Formula  Space group  System  Method  Remark  Result  observed
zinc(II) oxide  P3m1, No. 156  (0001) plane strained biaxially by -2.4%  Tersoff (force field)  -  lowest optical phonon at the zone centre (negative if imaginary) -69.71 cm⁻¹  -
Ba3Pd2Sb3  Cmcm, No. 63  -  r2SCAN+rVV10  -  states at the Fermi level 0.22 per eV per atom  -
gittinsite (CaZrSi2O7)  -  N substituting for O (N_O), site multiplicity 2, Wyckoff letter b, coordinates 0, 0.23, 0.5  HSE06 hybrid DFT  -  transition level above valence band (+1/0) 1.29 eV; transition level below conduction band (+1/0) 5.30 eV; transition level above valence band (0/-1) 2.47 eV; transition level below conduction band (0/-1) 4.12 eV  -
Fe2(O2)F5  Imma  -  r2SCAN+U  Some of its fitted couplings may be false, so none of these values can be relied on  Curie Weiss temperature -694 K  -
C12H24N2Te2  P-1, No. 2  -  evGW@r2SCAN  -  calculated smallest direct gap 3.696 eV  -
LaHfCo  P4/nmm, No. 129  -  r2SCAN meta-GGA  -  field gradient Vzz (La) 9.26 ×10²¹ V/m²; field gradient's asymmetry (La) 0.00; quadrupole coupling size (La) 46.1 MHz; highest NQR line (La) 9.88 MHz; field gradient Vzz (Hf) 16.3 ×10²¹ V/m²; field gradient's asymmetry (Hf) 0.00  -
Sc3VPt12  P4/mmm, No. 123  -  r2SCAN meta-GGA  -  sizes of spin moments (with spin-orbit coupling, V) 1.31 μB  -
Rb3Bi2SbTe6  C2/m, No. 12  -  HSE06 hybrid DFT  -  calculated band gap 1.37 eV  -
Fr2AsP2  Fmmm, No. 69  neutral P vacancy defect (v_P), 30-atom supercell, referenced to the pure elements  r2SCAN+rVV10  doubtful: it includes the strain energy of another functional's geometry  formation energy 1.70 eV  -
ordered In0.5Ga0.5P0.75As0.25  Fmm2, No. 42  neutral As vacancy defect (v_As), cell size N_atoms = 32  HSE06 hybrid DFT  -  calculated widest gap near the Fermi level 0.676 eV; calculated gap between filled and empty levels 0.142 eV; net spin moment of the cell 1 μB; largest spin moment on one atom 0.102 μB  -
Cs4Sb2O5  Cm, No. 8  electrons as charge carriers  r2SCAN + SOC  -  Seebeck coefficient at 600 K (doping 1e+18 per cm³) -710 μV/K; Seebeck coefficient at 600 K (doping 1e+19 per cm³) -512 μV/K; Seebeck coefficient at 600 K (doping 1e+20 per cm³) -318 μV/K; Seebeck coefficient at 600 K (doping 1e+21 per cm³) -144 μV/K  -
Ca4Al6O12S  I-43m, No. 217  -  r2SCAN meta-GGA  -  strongest infrared line 831 cm-1; strongest infrared line's intensity 6111 km/mol; total infrared intensity 13422 km/mol; highest polar longitudinal frequency 910 cm-1  -
RbGaThBr6  P-31c, No. 163  -  r2SCAN+rVV10  -  field gradient Vzz (Rb) 1.03 ×10²¹ V/m²; field gradient's asymmetry (Rb) 0.00; quadrupole coupling size (Rb) 3.33 MHz; highest NQR line (Rb) 1.67 MHz; field gradient Vzz (Ga) 0.35 ×10²¹ V/m²; field gradient's asymmetry (Ga) 0.00  -
SrRuNiSi2  I-4m2  -  DFT (PBEsol)  -  elastic constant C33 103.7 GPa; elastic constant C44 84.67 GPa; Drude plasma energy (mean over directions) 3.942 eV; Drude plasma energy (in the basal plane) 3.649 eV; Drude plasma energy (along c) 4.471 eV; resistivity times mean free path, ρλ (mean over directions) 17.32 10⁻¹⁶ Ω m²  -
CsCl-type YAg  -  -  r2SCAN meta-GGA  -  volume 23.8 Å³ per atom  volume = 23.70 Å³/atom (diffraction)
PdIn5  Pmma, No. 51  -  r2SCAN meta-GGA  -  mean Bader charge (Pd) -0.85 e; mean Bader charge (In) 0.17 e  -